Simulation summary

intermetallic TaWTiRu (space group F-43m, No. 216), constrained to the TaWMoRu lattice by MACE-MPA-0 (machine-learned potential) => polycrystalline longitudinal sound velocity 5.251 km s⁻¹, speed of sound (shear waves, polycrystal) 2.398 km s⁻¹, Debye temperature from elastic constants 320.0 K
LaSnPb2 (space group P4/mmm) by DFT (PBEsol) => polycrystalline longitudinal sound velocity 3.064 km s⁻¹, speed of sound (shear waves, polycrystal) 1.633 km s⁻¹, Debye temperature from elastic constants 178.3 K
ordered Sc0.5In0.5N (space group R-3m, No. 166), -1.2% isotropic strain within the (10-10) plane by DFT (PBEsol) => polycrystalline longitudinal sound velocity 7.402 km s⁻¹, speed of sound (shear waves, polycrystal) 4.196 km s⁻¹, Debye temperature from elastic constants 612.6 K
pyrite-type rhodium diselenide (space group Pa-3, No. 205) by PET-OMAD-S (machine-learned potential) => polycrystalline longitudinal sound velocity 4.863 km s⁻¹, speed of sound (shear waves, polycrystal) 2.470 km s⁻¹, Debye temperature from elastic constants 315.1 K
ZB indium monophosphide by DFT (PBEsol) => polycrystalline longitudinal sound velocity 4.777 km s⁻¹, speed of sound (shear waves, polycrystal) 2.591 km s⁻¹, Debye temperature from elastic constants 292.8 K [expt.: longitudinal speed of sound 5.13 km/s, transverse speed of sound 3.1 km/s (zincblende, 300 K), Debye temperature 321 K (zincblende, 300 K)]
intermetallic SrBi3 (space group Pm-3m, No. 221) by PET-OMAD-S (machine-learned potential) => polycrystalline longitudinal sound velocity 2.733 km s⁻¹, speed of sound (shear waves, polycrystal) 1.386 km s⁻¹, Debye temperature from elastic constants 147.4 K
cubic ruthenium diselenide, pressurized to 6 GPa by PET-OMAD-S (machine-learned potential) => polycrystalline longitudinal sound velocity 6.104 km s⁻¹, speed of sound (shear waves, polycrystal) 3.566 km s⁻¹, Debye temperature from elastic constants 461.6 K
B1 lead monosulfide, starting from the halite prototype by DFT (PBEsol) => polycrystalline longitudinal sound velocity 3.677 km s⁻¹, speed of sound (shear waves, polycrystal) 2.072 km s⁻¹, Debye temperature from elastic constants 232.7 K [expt.: longitudinal speed of sound 3.649 km/s (295 K, Voigt-Reuss-Hill average of measured elastic constants), transverse speed of sound 1900 m/s (300 K, ultrasonic pulse-echo), Debye temperature 227 K (cubic, single crystal)]